{"compound": "CaF₂(111) on top of BaCO₃(100)", "method": "r2SCAN+rVV10 with HSE06 band edges", "valence band step from the substrate to the film [eV]": -2.28, "conduction band step from the substrate to the film [eV]": 0.943}
{"compound": "C4H2O3", "space_group": "P212121", "method": "r2SCAN+rVV10", "vibrational Helmholtz energy A_vib at 50 K [meV/atom]": 171, "vibrational Helmholtz energy A_vib at 100 K [meV/atom]": 169, "vibrational Helmholtz energy A_vib at 200 K [meV/atom]": 161, "vibrational Helmholtz energy A_vib at 298 K [meV/atom]": 148, "vibrational Helmholtz energy A_vib at 600 K [meV/atom]": 87, "vibrational Helmholtz energy A_vib at 1000 K [meV/atom]": -35}
{"compound": "Y₂Ni₃AgSn₄", "space_group": "P-4m2", "method": "r²SCAN", "calculated band gap including spin-orbit coupling [eV]": 0.00}
{"compound": "alpha-copper indium diselenide", "system": "hole-type charge carriers", "method": "r2SCAN + spin-orbit coupling", "remark": "The undoped crystal's own electrons and holes change the coefficient by 10 μV/K or more up to 10¹⁹ per cm³ at 300 K, up to 10²⁰ at 600 K and up to 10²⁰ at 900 K, and the second set's often at heavier doping and lower temperature too. Those values, of which some even have their sign reversed, hang on the gap, and on giving electrons and holes the same relaxation time. r2SCAN can close a real gap", "largest ratio of power factor to scattering time at 300 K [×10¹⁰ W/(m K² s)]": 14, "largest ratio of power factor to scattering time at 600 K [×10¹⁰ W/(m K² s)]": 41, "largest ratio of power factor to scattering time at 900 K [×10¹⁰ W/(m K² s)]": 64}
{"compound": "HfZr3P4", "space_group": "Pm-3m", "method": "r²SCAN", "N(E_F) with SOC [per eV per atom]": 0.45, "atomisation energy per atom including spin-orbit effects [eV atom⁻¹]": 6.01}
{"compound": "rock salt manganese monoxide", "expt.": "formation enthalpy = -385.2 kJ/mol (powder, tabulated thermochemical value)", "method": "BEEF-vdW", "formation energy per atom [eV atom⁻¹]": -1.5}
{"compound": "Cu₂ZnSnS₄ (copper zinc tin sulfide)", "space_group": "I-4", "system": "uniaxially strained by -3% along [001]", "method": "vdW-DF2", "calculated band gap [eV]": 0.0}
{"compound": "Rb₃UF₇", "space_group": "Cm", "method": "r2SCAN+U", "2p orbital population per F atom (occupied states)": 5.6, "DOS-weighted average of E − E_VBM over occupied F 2p states [eV]": -4.46}
{"compound": "ordered Ga₀.₂Al₀.₈N", "space_group": "Immm", "method": "GAM", "mean atomic volume [Å³/atom]": 9}
{"compound": "SmGaSb₂", "space_group": "C222₁", "method": "r2SCAN+rVV10", "centre of gravity of the occupied Sb 5s states with respect to the Fermi energy [eV]": -9.16, "5p orbital population per Sb atom (occupied states)": 3.4, "centre of gravity of the occupied Sb 5p states with respect to the Fermi energy [eV]": -2.57}
{"compound": "CuZn2GaS4", "space_group": "I-42m", "system": "interstitial H", "method": "r2SCAN with HSE06 band edges", "(1+/1-) thermodynamic transition level above the valence band edge [eV]": 1.62, "(1+/1-) thermodynamic transition level below the conduction band edge [eV]": 1.00}
{"compound": "Ag₄As", "space_group": "I4/m", "method": "r²SCAN", "modulus of rigidity [GPa]": 19.9, "Young's modulus [GPa]": 55.9, "Poisson's coefficient ν": 0.40, "crystal density [g/cc]": 9.52, "hydrostatic bulk modulus [GPa]": 97.4, "A_U": 1.1}